Simulation summary

compound  symmetry  system  method  result  experiment
ordered Zr2.5Ti0.5O  No. 17  -  r2SCAN  V/N 17.2 Å3/atom  -
HfPdSi  F-43m  -  LDA  enthalpy of formation -0.80 eV/atom  -
RbKTeSe2  No. 14  -  r2SCAN  mass per unit volume 3.96 g/cc; energy relative to competing phases 14 meV per atom; atomisation energy per atom 2.75 eV/atom  -
CsLiAu2Te2  No. 66  -  r2SCAN+rVV10  V/N 31.2 Å3/atom  -
TlNbF6  No. 148  -  r2SCAN+rVV10  net spin moment 0.00 μ_B/atom  -
EuGd2O4Br  P4/mmm  -  PBE  computed E_gap 0.28 eV  -
CsCl-type YTl  Pm-3m  -  r2SCAN  V/N 27.0 Å3/atom  volume = 26.39 Å³/atom (diffraction)
InS  -  two-dimensional structure, parallel-stacked bilayer, S on top of S  PBE+D3(BJ)  adhesion energy between the two layers 0.179 J/m^2  -
K3MnO3I  No. 176  -  r2SCAN+rVV10  mass per unit volume 3.14 g/cc; energy relative to competing phases -12 meV per atom; atomisation energy per atom 3.95 eV/atom  -
ScFe6Al6  No. 71  -  r2SCAN  magnetisation μ_0M 0.76 T; abs(P(E_F)) 1 %  -
ZrTaNb2N4  No. 187  -  r2SCAN  softest optical mode frequency at q = 0 (negative if unstable) 98.59 1/cm  -
Li3Mn2P2F  No. 107  -  r2SCAN  mass per unit volume 3.10 g/cc; atomisation energy per atom 3.67 eV/atom  -
zinc-blende ZnSe  -  biaxial ε_∥ = +1%, (111) plane  PBE  strain energy per atom 1.675 meV per atom; average in-plane stress (tensile positive) 1.147 GPa  -
MgPdIn  No. 216  -  r2SCAN, for the best-conducting or the mean polarisation  lowest plasmon excitation energy (polarization-averaged or polarized along the best-conducting direction) 7.14 eV  -
rhombohedral double perovskite Ba2LaIrO6  -  using the Ba2LaTaO6 cell parameters  PBEsol  average DOS within approximately ±0.2 eV of the Fermi level 0.389 states/eV per atom  -
La3O4Br  No. 38  -  r2SCAN  V/N 20.8 Å3/atom  -